Computed values

PET-OMat-S (machine-learned potential) predicts that MgHg2Te3 [Imm2] has a minimum optical phonon frequency ω_min at the Γ point (imaginary modes negative) of 23.62 1/cm.

r²SCAN+rVV10 gives chalcopyrite AlCuTe2(102) surface a specific surface energy of 0.57 J/m^2.

r²SCAN+rVV10 with HSE06 band edges gives the Tb_Sr defect in antiperovskite BiSr3N (in the growth limit that most favours this defect) a formation energy ΔE_f with the Fermi level at the center of the bandgap of 0.71 eV.

DFT-r2SCAN predicts that GaZn2Pt4Hf [P4/mmm] has an imaginary part of the interband dielectric function at 3 eV of 13 and an imaginary part of the interband dielectric function at 5 eV of 8.3.

DFT-HSE06 gives PtGdSb [F-43m] an ion-clamped dielectric constant of 16.1, a refractive index of 4.01, a birefringence Δn of 0.000, a normal-incidence reflectance below the band gap of 0.361 and a high-frequency polarizability α_∞ of 14.5 Å³ per formula unit.

DFT-r2SCAN gives Nb5SiAs2 [I4/mcm] a B_0 of 198 GPa.

r²SCAN+rVV10 gives tetragonal Hg2GeSe4(210) covered by hexagonal PtSb(10-10) a d_min (film–substrate) of 2.52 Å and an interface dipole (ID) of -0.59 eV.

DFT-HSE06 predicts that SnCaRa [Pnma] has a calculated smallest direct gap of 0.72 eV, a calculated E_gap with SO coupling of 0.58 eV and a calculated direct gap E_g,dir with spin-orbit coupling included of 0.61 eV.

r²SCAN+rVV10 shifted to the HSE06 gap gives K2Li2PuSe4 [C2/m] a long-wavelength refractive index of 2.34, an ion-clamped dielectric constant of 5.49, an optical constant n at 589 nm of 2.68, an optical birefringence (λ → ∞) of 0.251, a Δn(589 nm) of 0.315 and a photon energy hν at the 1 per micron onset of direct absorption of 1.70 eV.

r²SCAN+rVV10 predicts that amorphous Al49La34Ba17 oxide (remark: a learned potential made the glass) has a κ_min (Cahill-Pohl, 300 K) of 0.81 W/mK, a high-T Cahill-Watson-Pohl minimum thermal conductivity of 0.89 W/mK, a longitudinal sound speed c_L of 4.87 km s⁻¹ and a S-wave velocity of 2.51 km s⁻¹.

r²SCAN and HSE06 gives Zr6Li6HCl18 [P1] an ion-clamped dielectric constant of 3.84, an ε_ion of 5.55, a refractive index of 1.96, a birefringence Δn of 0.051, a normal-incidence reflectance below the band gap of 0.105 and a high-frequency polarizability α_∞ of 76.5 Å³ per formula unit.

r²SCAN+rVV10 gives Gd2O2IBr [P4mm] a number of 5p electrons per iodine atom in filled states of 5.3, an I 5p-band center vs. VBM (occupied states) of -1.41 eV, a number of 4p electrons per bromine atom in filled states of 5.4 and a Br 4p-band center vs. VBM (occupied states) of -2.08 eV.

DFT-r2SCAN predicts that NbTiBaNaO6 [F-43m] has an electron density-of-states effective mass of 2.3 m0, a N_C (300 K) of 8.9e+19 cm^-3, an energy difference between the first and second conduction bands of 0.00 eV, an effective mass of holes of 2.0 m0, a valence-band density-of-states effective mass of 8.4 m0 and a N_v at room temperature of 6.1e+20 cm^-3.

DFT-r2SCAN gives In2ZnAg6 [P4_2/mnm] a calculated band gap of 0.00 eV.

DFT-r2SCAN predicts that Th3B4O12 [I-43d] has a B_0 of 98 GPa.

DFT-r2SCAN predicts that perovskite GaYO3 [Pnma] has a magnetic moment per atom of 0.00 μB/atom.

DFT-r2SCAN gives HfZrTiNi3PdAs4 [Pm] an intraband plasma frequency of 1.05 eV, an rms band velocity at the Fermi level of 1.99 ×10⁵ m/s, a ρ·λ of 96.7 ×10⁻¹⁶ Ω m², a smallest principal plasma frequency of 0.81 eV, a largest intraband plasma frequency of 1.16 eV and an electrical resistivity times electron mean free path (ρ·λ) for transport along the best axis of 73.0 ×10⁻¹⁶ Ω m².

DFT-PBEsol predicts that PtIrNi [Imma] (at 4.5 gigapascals) has a cell volume per atom of 13.4 A^3/atom.

DFT-r2SCAN gives Ca3AlN3 [P21/c] a ΔE(VB1–VB2) of 0.00 eV.

DFT-r2SCAN predicts that HfY2N2Se2 [I4_1/acd] has a B_0 of 95 GPa.

DFT-r2SCAN gives AlMg2Ge [P2_1/m] a cell volume per atom of 19.3 A^3/atom.

DFT-HSE06 gives Fe2Rb3Cl9 [P-3m1] a calculated smallest direct gap of 3.01 eV.

DFT-r2SCAN predicts that CuLaGeF [P4/nmm] has a B_0 of 98 GPa.

DFT-PBEsol predicts that Ga5Rh2Co2Li2 [Cmcm] (remark: the magnetic order is undecided) has a largest atomic magnetic moment of 1.30 μ_B, a μ_0M of 0.21 T, an unsigned degree of spin polarisation at E_F of 22 % and a magnetic energy difference ΔE = E_other − E_FM (lowest-energy other order) of 1 meV per magnetic atom.

DFT-HSE06 gives PdZn2PtLa4 [Pmm2] a calculated band gap of 0.00 eV.

r²SCAN with spin–orbit coupling gives PbZnYb [P6_3mc] (remark: The undoped crystal's own electrons and holes change the coefficient by 10 μV/K or more up to 10²¹ per cm³ at 300 K, up to 10²¹ at 600 K and up to 10²¹ at 900 K, and the second set's often at heavier doping and lower temperature too. Those values, of which some even have their sign reversed, hang on the overlap, and on giving electrons and holes the same relaxation time. r2SCAN can close a real gap) an intrinsic carrier conc. (T = 300 K) of 1.1e+21 cm^-3, an intrinsic carrier conc. (T = 600 K) of 1.7e+21 cm^-3 and an intrinsic carrier conc. (T = 900 K) of 2.3e+21 cm^-3.

DFT-r2SCAN predicts that Rh2NiTa [P4/mmm] has an intraband plasma frequency of 4.23 eV, an rms band velocity at the Fermi level of 5.03 ×10⁵ m/s, a ρ·λ of 15.4 ×10⁻¹⁶ Ω m², a smallest principal plasma frequency of 3.72 eV, a largest intraband plasma frequency of 4.46 eV and an electrical resistivity times electron mean free path (ρ·λ) for transport along the best axis of 13.8 ×10⁻¹⁶ Ω m².

harmonic phonons in HSE06 (as a correction to r²SCAN's) gives cubic SrTiO3 [Pm-3m] (element: Ti) a lowest ω_opt(Γ) from HSE06 (< 0 if imaginary) of -104 1/cm, an ω_max(Γ) (HSE06, no LO-TO splitting) of 536 1/cm, a phonon ω_min over cell-doubling q (HSE06, < 0 if imaginary) of -41 1/cm, a frequency of the most unstable phonon mode in HSE06 (negative, or 0 if all modes are stable) of -104 1/cm and a maximum phonon frequency (HSE06) of 858 1/cm. Experimentally, it has a highest zone-centre phonon of 546 cm⁻¹ (cubic perovskite, earlier experimental reports).

r²SCAN+U gives Rb3CrO6H6(01-12) surface [R-3c] (terminated by a half-occupied layer of Rb over H) a specific surface energy of 0.24 J/m^2.

r²SCAN shifted to the HSE06 gap gives PbSO4 [Pnma] a photon energy hν at the 1 per micron onset of direct absorption of 5.90 eV, a calculated excess of the optical onset over the energy gap of 0.09 eV, a photon energy hν at the 10 per micron onset of direct absorption of 6.16 eV, an α_dir(589 nm) of 0.00 per μm and a theoretical maximum power conversion efficiency of a 0.5 μm thick solar cell from direct absorption of 0.0 %.

SOGGA gives InPtMn2 [F-43m] a calculated band gap of 0.00 eV.

optB88-vdW gives ZnAg2I4 [P-42m] an elastic constant C13 of 17.50 GPa, an elastic constant C33 of 24.44 GPa, an elastic constant C44 of 7.99 GPa, a Hill-averaged Poisson ratio of 0.369, a longitudinal acoustic velocity (polycrystalline average) of 2.171 km s⁻¹ and a transverse acoustic velocity v_T in polycrystalline form of 0.988 km s⁻¹.